Compound & Symmetry & System & Method & Remark & E_f [eV/atom] & expt. \\
\hline
Mn2AsP & Pmma & - & DFT-r2SCAN & - & -0.46 & - \\
NbWNi2Rh2 & Imm2 & - & DFT-HSE06 & - & -0.02 & - \\
HoFeO3 & Pnma & - & RPBE & - & -2.28 & formation enthalpy = -1364 kJ/mol (298.15 K, solid-state electrochemical cells and DSC) \\
RbBaCrS4 & P21/m & - & r2SCAN+rVV10 & - & -1.38 & - \\
Ba2SnSiGe2 & Pc & - & DFT-PBEsol & - & -0.51 & - \\
ZrSHBr & R3m & atomically thin sheet, 1 layer & vdW-DF3-opt1 & doubtful: it includes the strain energy of another functional's geometry & -1.39 & - \\
Sc2CO & R-3m & - & DFT-r2SCAN & - & -2.13 & - \\
Au4SnIn & Cmmm & - & DFT-r2SCAN & - & -0.11 & - \\
Sr2NiAuP2 & P-6m2 & - & DFT-HSE06 & - & -0.91 & - \\
Na2SrGeS4 & R3c & - & DFT (LDA) & - & -1.24 & - \\
Si4C3Sn & R3m & - & DFT-PBEsol & - & 0.33 & - \\
YbTcRhSi2 & I-4m2 & - & DFT-r2SCAN & - & -0.88 & - \\
TiB & Pnma & - & TPSS & doubtful: it includes the strain energy of another functional's geometry & -0.88 & formation enthalpy = -160 kJ/mol (298 K) \\
TeF4 & P41 & - & r2SCAN+rVV10 & - & -2.22 & TeF4 (P212121): formation enthalpy = -1032.2 kJ/mol (298 K) \\
Sr3PSb & Pmmn & - & PET-MAD-S 1.6+D3(BJ) (machine-learned potential) & - & -1.30 & - \\
CrOs3B8 & P63/mmc & - & DFT-r2SCAN & - & -0.32 & - \\
SnF4 & I4/mmm & - & B3LYP & - & -2.49 & formation enthalpy = -1188 kJ/mol (298.15 K) \\
ThOTe & P4/nmm & - & DFT-HSE06 & it relaxed far from the starting structure & -2.81 & - \\
HfTiC & Pmmn & - & DFT-r2SCAN & - & -0.70 & - \\
LaRhCuGaSn & P4/nmm & - & DFT-r2SCAN & - & -0.69 & - \\
Al2Ge & P63/mmc & - & RPA@r2SCAN & - & 0.13 & - \\
SrMoON2 & P21/c & - & DFT-r2SCAN & - & -1.47 & - \\
SrBiSbO6 & P-31c & - & DFT-r2SCAN & - & -1.78 & - \\
LiFeAlH6 & P63 & - & DFT-r2SCAN & - & -0.23 & - \\